| formula | space group | method | result | experimental value |
|---|---|---|---|---|
| Sr2PaS4 | Pbam | r²SCAN+rVV10 shifted to the HSE06 gap | RI (long-wavelength limit) 2.18; high-frequency dielectric constant 4.76; n at 589 nm 2.30; double refraction at long wavelengths 0.037; birefringence Δn at 589 nm 0.038; photon energy hν at the 1 per micron onset of direct absorption 2.25 eV | - |
| YF$_3$ (yttrium(III) fluoride) | P6$_3$cm, no. 185 | r²SCAN shifted to the HSE06 gap | RI (long-wavelength limit) 1.59; high-frequency dielectric constant 2.52; n at 589 nm 1.60; double refraction at long wavelengths 0.007; birefringence Δn at 589 nm 0.008; Abbe number V$_d$ 99 | YF3 (Pnma): refractive index = 1.46 (at 2500 nm), electronic permittivity = 2.289 (along a, 295 K, polarized infrared reflectance) |
| Ca6Ge2O | P21/c | r²SCAN shifted to the HSE06 gap | RI (long-wavelength limit) 3.46; high-frequency dielectric constant 11.9; n at 589 nm 3.86; double refraction at long wavelengths 0.104; birefringence Δn at 589 nm 0.070; photon energy hν at the 1 per micron onset of direct absorption 1.26 eV | - |
| Na$_3$PdRh$_3$S$_8$ | R-3m, no. 166 | r²SCAN shifted to the HSE06 gap | RI (long-wavelength limit) 3.13; high-frequency dielectric constant 9.79; n at 589 nm 3.73; double refraction at long wavelengths 0.671; birefringence Δn at 589 nm 1.320; photon energy hν at the 1 per micron onset of direct absorption 1.50 eV | - |
| La$_2$OSeF$_2$ | P6$_3$/m, no. 176 | r²SCAN shifted to the HSE06 gap | RI (long-wavelength limit) 2.11; high-frequency dielectric constant 4.44; n at 589 nm 2.18; double refraction at long wavelengths 0.085; birefringence Δn at 589 nm 0.105; Abbe number V$_d$ 20 | - |
| Tl$_3$CaNi$_2$F$_9$ | P-3m1, no. 164 | r²SCAN+U shifted to the HSE06 gap | RI (long-wavelength limit) 1.79; high-frequency dielectric constant 3.20; n at 589 nm 1.82; double refraction at long wavelengths 0.001; birefringence Δn at 589 nm 0.001; Abbe number V$_d$ 36 | - |
| TlBiP$_2$S$_7$ | P2$_1$/c, no. 14 | r²SCAN shifted to the HSE06 gap | RI (long-wavelength limit) 2.55; high-frequency dielectric constant 6.53; n at 589 nm 2.74; double refraction at long wavelengths 0.088; birefringence Δn at 589 nm 0.128; Abbe number V$_d$ 10 | - |
| Ca$_4$N$_2$HBr | R-3m, no. 166 | r²SCAN shifted to the HSE06 gap | RI (long-wavelength limit) 2.13; high-frequency dielectric constant 4.53; n at 589 nm 2.24; double refraction at long wavelengths 0.053; birefringence Δn at 589 nm 0.072; Abbe number V$_d$ 13 | - |
| Cs$_4$CdF$_6$ | R-3c, no. 167 | r²SCAN shifted to the HSE06 gap | RI (long-wavelength limit) 1.53; high-frequency dielectric constant 2.34; n at 589 nm 1.54; double refraction at long wavelengths 0.001; birefringence Δn at 589 nm 0.002; Abbe number V$_d$ 75 | - |
| perovskite CoInO$_3$ | Pnma, no. 62 | r²SCAN+U shifted to the HSE06 gap | RI (long-wavelength limit) 2.37; high-frequency dielectric constant 5.60; n at 589 nm 2.49; double refraction at long wavelengths 0.033; birefringence Δn at 589 nm 0.045; Abbe number V$_d$ 14 | - |
| CuZn$_2$F$_8$ | P-1, no. 2 | r²SCAN+rVV10 shifted to the HSE06 gap | RI (long-wavelength limit) 2.08; high-frequency dielectric constant 4.32; n at 589 nm 2.45; double refraction at long wavelengths 0.360; birefringence Δn at 589 nm 0.919; photon energy hν at the 1 per micron onset of direct absorption 1.59 eV | - |
| MgZnNI | Pnma, no. 62 | r²SCAN shifted to the HSE06 gap | RI (long-wavelength limit) 2.19; high-frequency dielectric constant 4.79; n at 589 nm 2.27; double refraction at long wavelengths 0.169; birefringence Δn at 589 nm 0.189; Abbe number V$_d$ 19 | - |
| NaBaBiHfO6 | F-43m | r²SCAN shifted to the HSE06 gap | RI (long-wavelength limit) 2.03; high-frequency dielectric constant 4.11; n at 589 nm 2.09; Abbe number V$_d$ 23; photon energy hν at the 1 per micron onset of direct absorption 3.95 eV; calculated E$_{onset}$ − E$_g$ 0.82 eV | - |
| ordered Sn$_{0.5}$Ge$_{0.5}$Se | Pmn2$_1$, no. 31 | r²SCAN+rVV10 shifted to the HSE06 gap | RI (long-wavelength limit) 3.73; high-frequency dielectric constant 13.9; n at 589 nm 5.15; double refraction at long wavelengths 0.147; birefringence Δn at 589 nm 0.572; photon energy hν at the 1 per micron onset of direct absorption 1.47 eV | - |
| LiGdW2O8 | P2/c | r²SCAN shifted to the HSE06 gap | RI (long-wavelength limit) 2.08; high-frequency dielectric constant 4.34; n at 589 nm 2.13; double refraction at long wavelengths 0.102; birefringence Δn at 589 nm 0.111; Abbe number V$_d$ 31 | - |
| Na$_2$AgSbCl$_8$ | P2/m, no. 10 | r²SCAN+rVV10 shifted to the HSE06 gap | RI (long-wavelength limit) 1.89; high-frequency dielectric constant 3.58; n at 589 nm 1.85; double refraction at long wavelengths 0.242; birefringence Δn at 589 nm 0.129; photon energy hν at the 1 per micron onset of direct absorption 1.30 eV | - |
| Cs2RbEuCl6 | R-3m | r²SCAN+rVV10 shifted to the HSE06 gap | RI (long-wavelength limit) 1.57; high-frequency dielectric constant 2.46; n at 589 nm 1.60; double refraction at long wavelengths 0.006; birefringence Δn at 589 nm 0.011; photon energy hν at the 1 per micron onset of direct absorption 2.77 eV | - |
| CrP$_4$O$_{12}$ | P2$_1$, no. 4 | r²SCAN+U shifted to the HSE06 gap | RI (long-wavelength limit) 1.86; high-frequency dielectric constant 3.47; double refraction at long wavelengths 0.477; birefringence Δn at 589 nm 1.226; photon energy hν at the 1 per micron onset of direct absorption 1.72 eV | - |
| Sc2Cr2O7 | C2/m | r²SCAN+U shifted to the HSE06 gap | RI (long-wavelength limit) 2.08; high-frequency dielectric constant 4.34; n at 589 nm 2.16; double refraction at long wavelengths 0.126; birefringence Δn at 589 nm 0.159; Abbe number V$_d$ 19 | - |
| CsTlIn$_2$Br$_8$ | I-4, no. 82 | r²SCAN+rVV10 shifted to the HSE06 gap | RI (long-wavelength limit) 1.86; high-frequency dielectric constant 3.45; n at 589 nm 1.91; double refraction at long wavelengths 0.007; birefringence Δn at 589 nm 0.007; Abbe number V$_d$ 21 | - |
| C$_{10}$H$_6$N$_2$S$_2$ | C2/c, no. 15 | r²SCAN+rVV10 shifted to the HSE06 gap | RI (long-wavelength limit) 1.98; high-frequency dielectric constant 3.93; n at 589 nm 2.07; double refraction at long wavelengths 0.480; birefringence Δn at 589 nm 0.550; photon energy hν at the 1 per micron onset of direct absorption 3.19 eV | - |
| Cs2BO3 | P63/mmc | r²SCAN shifted to the HSE06 gap | RI (long-wavelength limit) 1.75; high-frequency dielectric constant 3.05; n at 589 nm 2.84; double refraction at long wavelengths 0.287; birefringence Δn at 589 nm 1.722; photon energy hν at the 1 per micron onset of direct absorption 2.02 eV | - |
| CsFe$_2$AuBr$_8$ | C2/m, no. 12 | r²SCAN+U+rVV10 shifted to the HSE06 gap | RI (long-wavelength limit) 2.00; high-frequency dielectric constant 3.99; n at 589 nm 2.30; double refraction at long wavelengths 0.120; birefringence Δn at 589 nm 0.316; photon energy hν at the 1 per micron onset of direct absorption 2.22 eV | - |
| Gd2PoS2 | P-3m1 | r²SCAN+rVV10 shifted to the HSE06 gap | RI (long-wavelength limit) 2.74; high-frequency dielectric constant 7.53; n at 589 nm 3.03; double refraction at long wavelengths 0.006; birefringence Δn at 589 nm 0.028; photon energy hν at the 1 per micron onset of direct absorption 2.62 eV | - |